[r2SCAN+rVV10] CsHg4P3 (space group P4/mmm): V/N = 26 Å^3/atom
[DFT-r2SCAN] UO2F2 (space group R-3m): V/N = 17 Å^3/atom; vs observed: volume 16.03 Å³/atom (diffraction)
[r2SCAN+rVV10] LuCr2VS6 (space group R-3): V/N = 19 Å^3/atom
[DFT-r2SCAN] PtCu2 (space group P-3m1): V/N = 13 Å^3/atom
[DFT-PBEsol] TaVN (space group P4/nmm): V/N = 11 Å^3/atom
[DFT-PBE] Ti3MoAl2 (space group P-3m1): V/N = 16 Å^3/atom
[HSE06+D3] YZnCCl (space group P-3m1): V/N = 17 Å^3/atom
[rev-vdW-DF2] 2H-WSeS (space group P63mc): V/N = 19 Å^3/atom
[DFT-PBEsol] zinc-blende BP (space group F-43m), -0.75% biaxial strain in the (110) plane: V/N = 11 Å^3/atom; vs observed: unstrained BP (F-43m): volume 11.77 Å³/atom (diffraction)
[PET-OMat-S (machine-learned potential)] antifluorite K2PtCl6: V/N = 28 Å^3/atom; vs observed: volume 25.08 Å³/atom (22 K, diffraction)
[GFN1-xTB (tight binding)] wurtzite InN, under biaxial strain of +3% in the (0001) plane: V/N = 18 Å^3/atom; vs observed: unstrained InN (P63mc): volume 15.39 Å³/atom (diffraction)
[DFT-PBE] tetragonal BaCu2S2, under biaxial strain of +1.5% in the (001) plane: V/N = 20 Å^3/atom; vs observed: unstrained BaCu2S2 (Pnma): volume 19.51 Å³/atom (diffraction)
[DFT-r2SCAN] ReSbO6 (space group R-3): V/N = 12 Å^3/atom
[r2SCAN+D4] GaGeI3Br2 (space group P-1), non-spin-polarized: V/N = 37 Å^3/atom
[r2SCAN+U+rVV10] ZnMn2Cl6 (space group Pnnm): V/N = 21 Å^3/atom
[DFT-r2SCAN] BaHgPb (space group P6_3/mmc): V/N = 36 Å^3/atom